{"compound": "Ruddlesden-Popper Sr2TiO4", "space_group": "I4/mmm", "system": "-1% biaxial strain in the (001) plane", "method": "PBE", "theoretical direct band gap [eV]": 2.238}
{"compound": "hcp zirconium", "system": "pressure: 2 GPa", "method": "PBEsol", "average volume per atom [A^3/atom]": 22.0, "experimental value": "Zr (P63/mmc) at ambient pressure: volume = 23.28 Å³/atom (diffraction)"}
{"compound": "cadmium metaarsenate", "space_group": "P3̄1m", "method": "HSE06", "theoretical bandgap [eV]": 4.20}
{"compound": "wurtzite-derived zinc silicon nitride", "system": "(100) surface plane, 7.9 Å thick film", "method": "HSE06", "theoretical direct band gap [eV]": 3.252}
{"compound": "ilmenite-type ZnTiO3", "space_group": "R-3", "method": "r2SCAN+U", "average volume per atom [A^3/atom]": 10.3}
{"compound": "Al₂Ba", "space_group": "P6/mmm", "method": "r²SCAN", "average volume per atom [A^3/atom]": 31.7}
{"compound": "Ba2CoMoO6", "space_group": "Fm-3m", "method": "r2SCAN+U", "average volume per atom [A^3/atom]": 13.3, "experimental value": "volume = 13.22 Å³/atom (diffraction)"}
{"compound": "rock-salt niobium monocarbide", "space_group": "Fm3̄m", "system": "uniaxially strained by -1.2% along [110]", "method": "r²SCAN", "lowest zone-center optical phonon frequency (negative if imaginary) [cm^-1]": 508.3}
{"compound": "Sr3Ir4Zn8", "space_group": "I4/mmm", "method": "PBE", "density [g/cc]": 8.50, "decomposition energy (negative if stable) [meV/atom]": -23, "cohesive energy [eV atom⁻¹]": 3.13, "DOS at E_F [per eV per atom]": 0.37}
{"compound": "HgIBr", "space_group": "Pmmn", "method": "r2SCAN+rVV10", "decomposition energy (negative if stable) [meV/atom]": 26}
{"compound": "KBa4B3N6", "space_group": "Im-3m", "method": "r2SCAN+U, at the ground state's structure", "estimated energy gap from the Eu²⁺ 5d level to the bottom of the conduction band [eV]": 0.17}
{"compound": "CsCoFeO4", "space_group": "I-4", "system": "transition: Curie", "method": "r2SCAN linear response", "paramagnetic Curie temperature θ_p from linear-response theory [K]": -2232, "magnon bandwidth from linear-response theory [meV]": 306}